1. Ba2FeCrO8 (I-4, tetragonal): r2SCAN+U average volume per atom 16 A^3/atom
2. BeMoF6 (R-3, rhombohedral): r2SCAN+U crystallographic density Dx 4.16 g/cc, ΔE vs. competing phases 90 meV atom⁻¹
3. Tl3Sb (R-3c, rhombohedral): r²SCAN average volume per atom 31 A^3/atom
4. SrAu2O2 (I41/amd, tetragonal): r2SCAN+rVV10 average volume per atom 17 A^3/atom
5. LuNi4Si (Cmmm, orthorhombic): r²SCAN average volume per atom 13 A^3/atom
6. Sc3CNF2 (P2/m, monoclinic): r2SCAN+rVV10 crystallographic density Dx 3.78 g/cc, ΔE vs. competing phases 31 meV atom⁻¹, E_coh per atom 6.41 eV atom⁻¹
7. CaGa2N2 (P63/mmc, hexagonal): HSE calculated direct gap Eg^dir 2.41 eV, crystallographic density Dx 5.22 g/cc
8. B2 MgAu (Pm-3m, cubic): PET-OMAD-S (machine-learned potential) (remark: without LO-TO splitting) ω_max(Γ) 205 cm-1
9. BaMnFe4O8 (P3, trigonal): r2SCAN+U average volume per atom 13 A^3/atom
10. LiSc3Ni2Sb3 (Imm2): r²SCAN formation energy -0.8 eV atom⁻¹
11. SrLaI4 (C2/c, monoclinic): r2SCAN+rVV10 formation energy -1.8 eV atom⁻¹
12. KAuSe (Pmma, orthorhombic): HSE calculated Eg 2.5 eV
13. Sb2TeSe2 (R-3m, rhombohedral): r2SCAN+D4 average volume per atom 29 A^3/atom [experiment: Sb2TeSe2 (R3m): volume 28.79 Å³/atom (diffraction)]
14. LaYGeBr2 (R3m): r²SCAN crystallographic density Dx 4.72 g/cc, ΔE vs. competing phases 16 meV atom⁻¹, E_coh per atom 4.63 eV atom⁻¹
15. C15 NaAu2: r²SCAN crystallographic density Dx 11.46 g/cc, E_coh per atom 3.03 eV atom⁻¹, DOS at EF 0.25 per eV per atom
16. Sc2CBr2 (P-3m1, trigonal): r2SCAN+D4 crystallographic density Dx 4.33 g/cc
17. HgZn3Te4 (P-4m2, tetragonal): r²SCAN crystallographic density Dx 6.24 g/cc, E_coh per atom 2.21 eV atom⁻¹
18. Hf2ON2 (Ibca): HSE calculated direct gap Eg^dir 3.27 eV
19. defect chalcopyrite HgIn2Se4: r²SCAN net magnetization 0.0 μB per atom
20. Rb2CuF5 (P4/mmm, tetragonal): r²SCAN average volume per atom 18 A^3/atom
21. Na2TlYO4 (P2/c, monoclinic): the learned potential PET-MAD, at its own relaxed structure and not DFT's volume from machine-learning force field relaxation without DFT refinement 13.37 A^3/atom, ML-potential formation energy at its own relaxed geometry -2.131 eV atom⁻¹, ΔE_hull from MLFF-only structural relaxation 18 meV atom⁻¹
22. Sr2CaBr6 (R-3): r2SCAN+rVV10 formation energy -2.3 eV atom⁻¹
23. Ta3Ni4 (I4/mmm): r²SCAN formation energy -0.3 eV atom⁻¹
24. Si2N2O (Cmc21): GGA-PBEsol calculated Eg^dir 4.936 eV